Simulation summary

According to DFT (r2SCAN), WCo3Ni4 [I4/mmm] has a nearest neighbours (Co–Co) of 2.46 Å, a nearest neighbours (Ni–Ni) of 2.46 Å and a nearest neighbours (W–Co) of 2.46 Å.
At the HSE06 with spin–orbit coupling level, holes in Sr₃TeSe₂ [P3̄m1] shows a highest power factor over relaxation time (300 K) of 3.2 ×10¹⁰ W/(m K² s), a highest power factor over relaxation time (600 K) of 7.7 ×10¹⁰ W/(m K² s) and a highest power factor over relaxation time (900 K) of 13 ×10¹⁰ W/(m K² s).
At the r2SCAN+rVV10 level, Y(OH)₂Cl [P2₁/m] shows a bulk modulus of 58 GPa.
At the DFT (r2SCAN) level, the (100) surface plane of YAg₃P₂S₈ [C2/c] (outermost layer S, subsurface Ag, S and S) shows a surface energy of 0.1 J/m2.
According to r2SCAN+rVV10, NH₄(H₂O₂)F [Pnma] has a nearest neighbours (H–O) of 1.00 Å, a nearest neighbours (N–H) of 1.03 Å and a nearest neighbours (H–F) of 1.53 Å.
According to r2SCAN with HSE06 band edges, C on N's site in γ-Ge3N4 [Fd-3m] has a unpaired electrons (charge +1) of 2, a unpaired electrons (charge 0) of 1 and a unpaired electrons (charge -1) of 0.00.
According to DFT (r2SCAN), La₂Ag₃ZnAl₄ [P4̄m2] has a states at the Fermi level per eV per atom of its element (La 5d) of 1.07, a states at the Fermi level per eV per atom of its element (La 4f) of 0.082, a states at the Fermi level per eV per atom of its element (Ag 4d) of 0.077, a states at the Fermi level per eV per atom of its element (Zn 3d) of 0.013 and a states at the Fermi level per eV per atom of its element (Al 3p) of 0.47.
According to DFT (r2SCAN), Hf5ZrSe8 [P1] (-1% uniaxial strain along [001]) has a theoretical band gap of 0.0 eV.
According to r2SCAN+U+rVV10, TlFeScCl₆ [C2] has a magnetic moment of 0.0 μB/atom.
According to DFT (PBEsol), Zn2Al3InO8 [R-3m] (remark: without LO-TO splitting) has a highest zone-center phonon of 690 cm-1.
At the hybrid DFT (HSE06) level, the (100) surface plane of CuAs₂ [P2₁/c] (outermost layer Cu, subsurface As, from the bulk band edges) shows a surface electron affinity of 3.5 eV.
According to SevenNet-0 (machine-learned potential), TlGaF₆ [R3̄] has a bulk modulus of 25 GPa.
According to r2SCAN with HSE06 band edges, As on Se's site in zinc-blende ZnSe [F-43m] (remark: further charges may be stable) has a unpaired electrons (charge 0) of 1 and a unpaired electrons (charge -1) of 0.00.
According to r2SCAN+U, Tl2RhNp3O12 [P1] has an energy above hull of 96 meV/atom and a density of 7.34 g/cm³.
According to r2SCAN+rVV10 with HSE06 band edges, a Mg dopant on a La site (Mg_{La}) in SrLaSbTe [R3m] (Δμ at the growth limit of lowest defect ΔH_f) has a formation energy with Fermi level at valence band top (charge 0) of 1.47 eV and a formation energy with Fermi level at valence band top (charge -1) of 1.50 eV.
According to GW (G0W0@r2SCAN), tetragonal SrTiO₃ [I4/mcm] has a theoretical least direct gap of 3.63 eV, a quasiparticle weight at valence top of 0.74, a quasiparticle weight at conduction bottom of 0.75, a theoretical band gap with spin-orbit coupling of 3.61 eV and a theoretical least direct gap with spin-orbit coupling of 3.61 eV. Experiment gives SrTiO3 (I4/mcm) a band gap of 3.26 eV (perovskite, single crystal, 3 K, optical absorption) and a band gap of 3.25 eV (perovskite, single crystal, 8 K, time-gated photoluminescence).
At the DFT (LDA) level, Al₄P₃N [P4̄3m] shows a longitudinal speed of sound in a polycrystal of 8.386 km/s, a transverse speed of sound in a polycrystal of 4.752 km/s and an elastic Debye temperature of 612.3 K.
According to DFT (r2SCAN), Ba3Sn5 [Cmcm] has a permittivity at 633 nm (ε1) of 9.7 and a permittivity at 633 nm (ε2) of 19.
According to DFT (r2SCAN), CuCrHfS₄ [Imma] (temperature: 600 K) has a cubic forces at classical thermal displacements percent of harmonic of 26, a four phonon percent of heat carrying phonons scattering of 16 and a tunnelling percent of conductivity of 7.
According to PBE0, the Al–Mg complex (Al_{In}–Mg_{In}) in cubic In₂O₃ (remark: the host may rearrange around Al_In–Mg_In(+2); the host may rearrange around Mg_In(+1)) has a binding energy (positive if they attract) (Al_In(+1) + Mg_In(+1) → Al_In–Mg_In(+2)) of 0.08 eV.
According to DFT (r2SCAN), Zr₃Ir₂PtAl₃ [P6̄2m] has a quadrupole coupling size (Al) of 3.77 MHz and a highest NQR line (Al) of 1.12 MHz.
At the DFT (r2SCAN) level, TiCoPd2 [P4/mmm] shows a unscreened plasma energy of free electrons of 3.22 eV, a least unscreened plasma energy over polarisations of 2.96 eV, a lowest plasmon of 10.66 eV, a sunlight absorbed by an opaque piece of 38 %, a daylight through a 10 nm film of 9 % and a width of hyperbolic range of 0.00 eV.
According to DFT (r2SCAN), Na₅LuMo₄O₁₆ [I4₁/a] has an elastic constant (C11) of 97.1 GPa, an elastic constant (C12) of 35.8 GPa, an elastic constant (C13) of 42.0 GPa, an elastic constant (C33) of 86.4 GPa, an elastic constant (C44) of 24.7 GPa and an elastic constant (C66) of 23.1 GPa.
According to hybrid DFT (HSE06), the (11-20) surface of CoPbO6At [P312] (7.8 Å film) has a theoretical band gap of 0.9 eV.
At the r2SCAN with spin–orbit coupling level, La₃ZnGaSe₇ [P6₃] shows a valence split off energy of 0.42 eV, a valence spin splitting of 13 meV, a valence spin splitting coefficient α of 0.24 eV Å and a conduction spin splitting of 6 meV.
According to DFT (r2SCAN), PbTiS₃ [Pnma] has an electrons per atom (filled shells, Pb 6s) of 1.9, a band centre from the valence band top (filled shells, Pb 6s) of -7.00 eV, an electrons per atom (filled shells, Pb 6p) of 1.5, an electrons per atom (filled shells, Ti 3d) of 2.5, an electrons per atom (filled shells, S 3p) of 4.6 and a band centre from the valence band top (filled shells, S 3p) of -2.56 eV.
At the GW (G0W0@r2SCAN) level, NaCl-type CaTe shows a theoretical least direct gap of 4.37 eV, a quasiparticle weight at valence top of 0.79, a quasiparticle weight at conduction bottom of 0.80, a theoretical band gap with spin-orbit coupling of 2.91 eV and a theoretical least direct gap with spin-orbit coupling of 4.14 eV. In the lab, CaTe (Fm-3m) shows an optical gap of 4.1 eV.
According to r2SCAN+U, Sr₂La₂CoFeO₈ [Pm] (remark: has imaginary modes; without LO-TO splitting) has a highest zone-center phonon of 648 cm-1.
According to DFT (r2SCAN), the (201) surface plane of Ce₂Pt₂In [P4/mbm] (outermost layer half a plane of In, subsurface Ce) has a surface energy of 1.2 J/m2.
At the r2SCAN+rVV10 level, a neutral vacant Te site (Va_{Te}) in ordered MgTe₀.₂₅Se₀.₇₅ [R3m] (Te-rich growth conditions) shows a formation energy of 3.2 eV.
According to r2SCAN shifted to the HSE06 gap, HgSc(CO3)2 [P-1] has a refractive index at long wavelengths of 1.93, an electronic permittivity of 3.73, a refractive index at 589 nm of 2.00, a birefringence at long wavelengths of 0.278, a birefringence at 589 nm of 0.348 and a Abbe number of 17.
At the G0W0@r2SCAN, before the exciton level, AgAlSnSe₄ [I4̄] shows a theoretical band gap by G0W0, before the exciton of 2.34 eV.